VTiB2 (No. 123), in the TiVC2 lattice | r2SCAN | average DOS within approximately ±0.2 eV of the Fermi level: 0.318 states/eV per atom | mean Fermi speed: 6.883 10⁵ m/s
RbTi3PbBi4 (P6/mmm) | r2SCAN | bulk modulus B0: 25 GPa
Ba2CuO2Cl (R-3m), +0.5% uniaxial strain along [0001] | PBEsol | average transverse strain: -0.143 %
FeRb2Br4 (No. 2) | r²SCAN+U | formation energy from the elements: -1.52 eV/atom
CsBa3GeCl3 (Pmmm) | HSEsol | computed bandgap: 0.30 eV
Sr2Sb2O2Se3 (No. 12) | r²SCAN+rVV10 | density ρ: 5.42 g/cm^3 | ΔE vs. competing phases: -19 meV/atom | crystal binding energy relative to isolated atoms: 4.29 eV/atom
Cu3Au-type Pb3Na | r2SCAN | lowest optical-branch frequency at the BZ center (negative for an imaginary mode): 36.43 1/cm
Th2IrP2 (I4/mmm) | r2SCAN | magnetic moment per atom: 0.00 Bohr magnetons per atom
AuK3O (No. 221), 4.5 GPa | GLLB-SC | computed minimum direct energy gap: 2.695 eV
Mg3P2 (No. 164) | PET-OMat-S (machine-learned potential) | volume: 19.6 Å³/atom; vs lab value: Mg3P2 (Pn-3m): volume 20.75 Å³/atom (diffraction)
HgRb4P2 (No. 166) | HSE06 | computed direct band gap: 1.61 eV
dolomite-type BaSnB2O6 | HSE06 | computed bandgap: 5.81 eV
NaGaH4 (P31c) | r²SCAN+rVV10 | density ρ: 2.04 g/cm^3 | ΔE vs. competing phases: 53 meV/atom | crystal binding energy relative to isolated atoms: 2.36 eV/atom
Ni2CoH2 (No. 164), double counting: fixed, kelvin: 600 | PBEsol+DMFT at 600 K with a fixed double counting, paramagnetic | DMFT-calculated electronic gap of the paramagnet: 0.0 eV | effective mass enhancement from dynamical mean-field theory: 1.8 | DMFT electronic specific heat coefficient per formula unit: 34.3 mJ/(mol K²) | maximum persistent local moment μ_loc (one Cartesian component, paramagnetic DMFT): 0.5 Bohr magnetons | maximum instantaneous local moment along a single axis (DMFT): 1.47 Bohr magnetons
MgNaRb3TeO6 (No. 5) | r2SCAN | density ρ: 4.93 g/cm^3 | crystal binding energy relative to isolated atoms: 3.78 eV/atom
Th2N2Po (No. 139) | r²SCAN+rVV10 | density ρ: 10.34 g/cm^3 | ΔE vs. competing phases: -367 meV/atom | crystal binding energy relative to isolated atoms: 7.00 eV/atom